DFT results

r²SCAN+rVV10 run on Ca(SCN)2·2H2O (Pnma, #62) finished: atomic volume = 13.6 Å3/atom; vs measured: volume = 14.14 Å³/atom (diffraction)
r²SCAN+rVV10 run on La2Y2S3 (C2/m, #12) finished: atomic volume = 25.9 Å3/atom